## hexagonal indium nitride, +1.2% biaxial strain in the (0001) plane
GGA-PBE results
cell volume per atom: 16 Å³/atom
experimental value: unstrained InN (P63mc): volume 15.39 Å³/atom (diffraction)

## normal spinel magnesium aluminate
rigid-ion Morse (force field) results
cell volume per atom: 9 Å³/atom
experimental value: volume 9.45 Å³/atom (diffraction)

## rocksalt titanium nitride, +0.5% biaxial strain in the (110) plane
GGA-PBE results
cell volume per atom: 10 Å³/atom
experimental value: unstrained TiN (Fm-3m): volume 9.51 Å³/atom (diffraction)

## zincblende cadmium telluride (F$\bar{4}$3m)
DFT-LDA results
cell volume per atom: 33 Å³/atom
experimental value: volume 34.01 Å³/atom (diffraction)

## CsCl (cesium chloride) (R$\bar{3}$m)
GGA-PBEsol results
cell volume per atom: 34 Å³/atom
experimental value: CsCl (Pm-3m): volume 34.84 Å³/atom (diffraction)

## chalcopyrite TlCuTe$_2$
r²SCAN+rVV10 results
cell volume per atom: 31 Å³/atom

## ordered AlAs$_{0.5}$Sb$_{0.5}$ (P$\bar{4}$m2), +1% biaxial strain in the (001) plane
rSCAN results
cell volume per atom: 26 Å³/atom

## K$_2$Pb(SO$_4$)$_2$ (potassium lead sulfate) (R$\bar{3}$m)
GGA-PBE results
cell volume per atom: 15 Å³/atom
experimental value: volume 13.72 Å³/atom (diffraction)